TlMgSbBr6 (P312)
functional: PET-OMat-S (machine-learned potential)
atomic volume: 36.7 Å^3/atom

MgZr4N6 (P-1)
functional: HSE06
atomic volume: 12.7 Å^3/atom

RbCe2Br6 (C2/c)
functional: r2SCAN+U
atomic volume: 40.7 Å^3/atom

V4OF11 (P1)
functional: r2SCAN+U
atomic volume: 12.6 Å^3/atom

FeV2Se4 (Cm)
functional: r2SCAN
atomic volume: 19.2 Å^3/atom

TiIrGa (P6_3/mmc)
functional: r2SCAN
atomic volume: 14.7 Å^3/atom

HfTa2AlC4 (Pmmm)
functional: PBEsol
atomic volume: 10.9 Å^3/atom

PdSbSe (P2_13)
functional: optB86b-vdW
atomic volume: 21.6 Å^3/atom
lab value: volume = 21.02 Å³/atom (diffraction)

Mg3ZnCd2S4Se2 (P1)
functional: PET-OMAD-S (machine-learned potential)
atomic volume: 23.7 Å^3/atom

Pd9Au2Hg2InSb2 (Amm2)
functional: r2SCAN
atomic volume: 17.8 Å^3/atom

ZrNi2Si2 (I4/mmm)
functional: r2SCAN
atomic volume: 13.6 Å^3/atom
lab value: volume = 13.61 Å³/atom (diffraction)

Cr2AlC MAX phase (P63/mmc), no spin
functional: r2SCAN
atomic volume: 10.9 Å^3/atom

CaLaFe4Pb4 (P4/mmm)
functional: r2SCAN
atomic volume: 23.3 Å^3/atom

PdSe2Br6 (P-1), at 4 GPa
functional: rev-vdW-DF2
atomic volume: 25.7 Å^3/atom

rubidium carbonate (Rb2CO3) (Pnma)
functional: r2SCAN
atomic volume: 17.8 Å^3/atom
lab value: volume = 19.13 Å³/atom (diffraction)

wurtzite SiGe (P63mc), +2.4% biaxial strain in the (0001) plane
functional: Tersoff (force field)
atomic volume: 22.1 Å^3/atom

V2Rh5Si (Pbam)
functional: r2SCAN
atomic volume: 13.3 Å^3/atom

Ta2NbRu6Pt3 (C2/m), at 6 GPa
functional: HSEsol
atomic volume: 14.0 Å^3/atom

AsSe2 (C2)
functional: optB86b-vdW
atomic volume: 25.1 Å^3/atom

CeNiNpO6 (P-31c)
functional: r2SCAN+U
atomic volume: 13.4 Å^3/atom

MgAu2SiTe4 (I-42m)
functional: HSE06
atomic volume: 30.6 Å^3/atom

Na2Zn2Si2O7 (Ama2)
functional: r2SCAN
atomic volume: 12.3 Å^3/atom

Ir4Ga3Zn (P4/mmm)
functional: LDA
atomic volume: 13.4 Å^3/atom

C9H9BrCuN5 (P-1)
functional: r2SCAN+rVV10
atomic volume: 10.5 Å^3/atom

Mg13Ir (C2/m)
functional: r2SCAN
atomic volume: 21.0 Å^3/atom

Sc2MgGa2 (P4/mbm)
functional: r2SCAN
atomic volume: 19.9 Å^3/atom
lab value: volume = 20.07 Å³/atom (293 K, diffraction)

RbSr2IrO5 (Immm)
functional: r2SCAN
atomic volume: 15.4 Å^3/atom

V2Pd3 (I4/mmm)
functional: MEAM (force field)
atomic volume: 14.4 Å^3/atom

RbGeTaS5 (P-1)
functional: r2SCAN+rVV10
atomic volume: 24.8 Å^3/atom

WAsO4 (P21)
functional: r2SCAN+rVV10
atomic volume: 14.3 Å^3/atom

YCu5Au7 (Imm2)
functional: r2SCAN
atomic volume: 16.1 Å^3/atom

AcAlSeO6 (P312)
functional: r2SCAN
atomic volume: 12.6 Å^3/atom